First-principles data

Task: estimate the r2SCAN meta-GGA result for LaMg5 (P6/mmm, hexagonal).
Answer: energy of formation -0.1 eV per atom

Q: What does r2SCAN shifted to the HSE06 gap give for Ca3Si3O8(OH)2 (P-1, triclinic)?
A: The refractive index at 589 nm (at 12° from b) is 1.63, the refractive index at 589 nm (at 53° from c) is 1.65 and the refractive index at 589 nm (at 37° from a) is 1.65.

Q: What does DFT (PBEsol) give for Fr3RbBrCl3 (Amm2, orthorhombic) (remark: without LO-TO splitting)?
A: The top optical phonon is 137 cm⁻¹.

Q: What does r2SCAN meta-GGA give for MgIrF6 (R-3, rhombohedral)?
A: The Curie temperature is 0.54 K, the mean field temperature is 0.85 K, the Curie Weiss temperature is 0.85 K, the magnon bandwidth is 0.93 meV, the spin wave stiffness is 1.2 meV Å² and the exchange stiffness is 0.00 pJ/m.

Q: What does r2SCAN+rVV10 give for dashkovaite (magnesium formate dihydrate)?
A: The bulk modulus is 30 GPa.

Task: estimate the PBEsol+SOC result for VCd3 (Pm-3m) (remark: not the ground state).
Answer: density of states within about 0.2 eV of the Fermi level 0.874 states/eV per atom, largest spin moment on one atom 2.411 μB and largest orbital moment on one atom, in size 0.083 μB

Task: estimate the r2SCAN meta-GGA result for Zr2PtRuSi2 (Pmn2_1, orthorhombic).
Answer: energy of formation -1.1 eV per atom

Q: What does r2SCAN meta-GGA give for Hf8Al (I4/mmm, tetragonal)?
A: The plasma frequency is 2.99 eV, the rms Fermi velocity is 3.00 ×10⁵ m/s, the resistivity times mean free path is 18.0 ×10⁻¹⁶ Ω m², the lowest plasma frequency is 2.95 eV, the highest plasma frequency is 3.06 eV and the resistivity times mean free path along best axis is 17.4 ×10⁻¹⁶ Ω m².

Task: estimate the N12-SX result for ordered LiTe0.5S1.5 (P2_1/c, monoclinic).
Answer: calculated band gap 1.3 eV
As measured, LiTe0.5S1.5 (P21/c) has a band gap of 1.95 eV (powder, diffuse reflectance).

Q: What does r2SCAN meta-GGA give for Mg5Rh4Au (P4/mmm, tetragonal)?
A: The nearest neighbours (Mg–Rh) is 2.64 Å and the nearest neighbours (Mg–Au) is 2.80 Å.

Q: What does r2SCAN meta-GGA give for Na2PdCr2O8 (P-1, triclinic)?
A: The energy of formation is -1.7 eV per atom.

Task: estimate the r2SCAN+rVV10 with HSE06 band edges result for a P-for-Si substitution (P_Si) in Cu2BeSiTe4 (I-42m, tetragonal).
Answer: transition level above valence band (+1/0) 0.17 eV, transition level below conduction band (+1/0) 0.65 eV, transition level above valence band (0/-1) 0.56 eV and transition level below conduction band (0/-1) 0.25 eV